1. hexagonal Ti₄TlAlC₂ (P-6m2, hexagonal): DFT (r2SCAN) density 6.37 g/cm³, energy above competing phases 7 meV/atom, cohesive energy 5.69 eV/atom, states at Fermi level 0.28 per eV per atom
2. tetragonal La₃MoN₅ (I4/mcm, tetragonal), (112) surface plane, terminated by half a layer of La₄N₂, with 2 N beneath, from the bulk band edges: DFT (r2SCAN) surface electron affinity 1.19 eV
3. CoRhAs (Pnma): DFT (r2SCAN) volume 12.9 Å³/atom; vs expt.: volume 12.99 Å³/atom (diffraction)
4. C (Fd-3m), N on C's site next to interstitial H: hybrid DFT (HSE06) (remark: shallow levels aren't counted) highest stable charge 1 e, lowest stable charge 0 e
5. rhombohedral MnTiF₆ (R-3, rhombohedral): hybrid DFT (HSE06) sizes of the largest moments within atomic spheres (Mn) 4.27 μB
6. monoclinic Ba₂WO₃F₄ (Cc, monoclinic), at 300 kelvin: DFT (r2SCAN) frequency below which heat is carried in 100 nm grains (50%) 45 cm-1, frequency below which heat is carried in 100 nm grains (90%) 680 cm-1
7. rhombohedral Na₅BrCl₄ (R-3m, rhombohedral): TDDFT on the F centre (PBE0, in an embedded cluster) mean energy of the F centre's absorption band by TDDFT 2.89 eV, photon energy of the lowest part of the F centre's band by TDDFT 2.60 eV, splitting of the F centre's band by TDDFT 0.44 eV
8. cubic CrV₃O₆ (Ia-3, cubic): r2SCAN+U (remark: the magnetic order is undecided) largest atomic moment 2.46 μB, magnetisation 0.00 T, lead of parallel spins over the best other order -6 meV per magnetic atom
9. monoclinic Nb₂Co₃Pt₂ (C2/m, monoclinic): r2SCAN with spin–orbit coupling spin magnetisation 0.33 T
10. B2 FeRh (Pm-3m), double counting: fixed, bands: r2scan, kelvin: 600: r2SCAN+DMFT at 600 K with a fixed double counting magnetic ions' share of the states at the poorer edge of the gap by DMFT, taken as 0 if there is no gap or a wide band sets it 0.00 %, mean lasting moment of the Fe atoms by DMFT 2.79 μB
11. cubic ZnPd₂Cu (Fm-3m, cubic): MACE-MPA-0 (machine-learned potential) lowest optical phonon at the zone centre (negative if imaginary) 138.0 cm⁻¹
12. hexagonal Ta₃C₂P (P6₃/mmc, hexagonal): DFT (r2SCAN) unscreened plasma energy of free electrons 4.10 eV, least unscreened plasma energy over polarisations 3.57 eV, lowest plasmon 22.64 eV, plasmonic quality −ε1/ε2 at 633 nm 0.29, sunlight absorbed by an opaque piece 35 %, daylight through a 10 nm film 17 %
13. Ag3In2Ga5 (C2/c): DFT (r2SCAN) electrons per atom (filled shells, Ag 4d) 9.7, band centre from the Fermi level (filled shells, Ag 4d) -5.40 eV, electrons per atom (filled shells, In 5s) 1.3, band centre from the Fermi level (filled shells, In 5s) -4.44 eV, electrons per atom (filled shells, In 5p) 1.7, band centre from the Fermi level (filled shells, In 5p) -3.64 eV
14. monoclinic CsIn₂TiBr₆ (Cm, monoclinic): hybrid DFT (HSE06) sizes of the largest moments within atomic spheres (Ti) 0.85 μB
15. a-Si₀.₃₃₃₃O₀.₆₆₆₇, O self-interstitial: hybrid DFT (HSE06) (remark: this method missed its lab check; a learned potential made the glass; HSE06 spreads holes too much in silica; often inside a band) standard deviation over sites of the vertical level above valence band (charge 0 to +1) 0.04 eV, standard deviation over sites of the vertical level above valence band (charge -1 to -2) 0.29 eV
16. BaCu6As2 (P4/mmm): DFT (r2SCAN) permittivity at 633 nm (ε1) 0.50, permittivity at 633 nm (ε2) 14
17. orthorhombic Ca₂Pd₂ZnAl (Ibam, orthorhombic): DFT (r2SCAN) plasma frequency 4.51 eV, rms Fermi velocity 5.75 ×10⁵ m/s, resistivity times mean free path 15.9 ×10⁻¹⁶ Ω m², lowest plasma frequency 2.62 eV, highest plasma frequency 5.28 eV, resistivity times mean free path along best axis 11.9 ×10⁻¹⁶ Ω m²
18. tetragonal Cs₃Cr₂Cl₇ (I4/mmm, tetragonal): r2SCAN+U+rVV10 nearest neighbours (Cr–Cl) 2.46 Å, nearest neighbours (Cs–Cl) 3.47 Å
19. rhombohedral Sn₃(PO₄)F₃ (R3, rhombohedral): GW (G₀W₀@r2SCAN) calculated band gap 6.19 eV; vs expt.: optical gap 4.31 eV (at room temperature, by diffuse reflectance, on a powder)
20. monoclinic CrSbO₅ (C2/c, monoclinic): r2SCAN+U and HSE06 highest polar longitudinal frequency 973 cm-1
21. Ca2Cu3Si5 (Ibam): DFT (r2SCAN) net magnetic moment 0.00 μB/atom
22. tetragonal Ni₂AgGa₂ (P4/mbm, tetragonal): DFT (r2SCAN) resistivity times mean free path along worst axis 16.5 ×10⁻¹⁶ Ω m²
23. rhombohedral Ba₄MgIr₃O₁₂ (R-3m, rhombohedral): DFT (r2SCAN) density 8.04 g/cm³
24. vacancy-ordered double perovskite Cs₂PtCl₆, 4 GPa: TPSS volume 25.9 Å³/atom; vs expt.: Cs2PtCl6 (Fm-3m) at ambient pressure: volume 29.35 Å³/atom (diffraction)
25. hexagonal Rb₃As (P6₃/mmc, hexagonal): HSE06 with spin–orbit coupling undoped Seebeck coefficient (a, 300 K) -506 μV/K, undoped Seebeck coefficient (a, 600 K) -263 μV/K, undoped Seebeck coefficient (a, 900 K) -191 μV/K, undoped Seebeck coefficient (c, 300 K) -557 μV/K, undoped Seebeck coefficient (c, 600 K) -266 μV/K, undoped Seebeck coefficient (c, 900 K) -190 μV/K
26. monoclinic C₁₄H₁₂MnN₂O₆ (P2₁/c, monoclinic): r2SCAN+rVV10 elastic constant (C46) 6.9 GPa
27. monoclinic V₂O₃(SO₄)₂ (P2₁/c, monoclinic): DFT (r2SCAN) electrons per atom (filled shells, V 3d) 2.9, band centre from the valence band top (filled shells, V 3d) -3.16 eV, electrons per atom (filled shells, S 3p) 1.2, band centre from the valence band top (filled shells, S 3p) -6.13 eV, electrons per atom (filled shells, O 2p) 4.7, band centre from the valence band top (filled shells, O 2p) -2.64 eV
28. monoclinic Na₄Ca₂SnP₄ (Cc, monoclinic): r2SCAN+rVV10 electrons per atom (filled shells, Sn 5s) 1.2, band centre from the valence band top (filled shells, Sn 5s) -8.37 eV, electrons per atom (filled shells, Sn 5p) 2.5, electrons per atom (filled shells, P 3p) 4.5, band centre from the valence band top (filled shells, P 3p) -1.48 eV
29. tetragonal CuMnAs (100) on top of tetragonal Bi₂O₂Se (101): r2SCAN+rVV10 with HSE06 band edges (remark: this method failed a lab check: a barrier's change between two metals on one substrate) electron barrier -0.315 eV, hole barrier 1.26 eV
30. tetragonal BeZnSi₂As₄ (I-4, tetragonal), vacant Si site, 2b (0, 0, 0.5): r2SCAN with HSE06 band edges (remark: further charges may be stable) transition level above valence band (-2/-3) 1.35 eV, transition level below conduction band (-2/-3) 0.41 eV
31. monoclinic Li₇Mg₅Ni₄Ag₂ (Cm, monoclinic), biaxial ε_∥ = -0.5%, (001) plane: HSEsol calculated band gap 0.00 eV
32. Ca2Ni4SnSi (P-3m1): DFT (r2SCAN) mean Bader basin volume (Ca) 14.6 Å³, mean Bader basin volume (Ni) 17.8 Å³, mean Bader basin volume (Sn) 24.2 Å³, mean Bader basin volume (Si) 21.8 Å³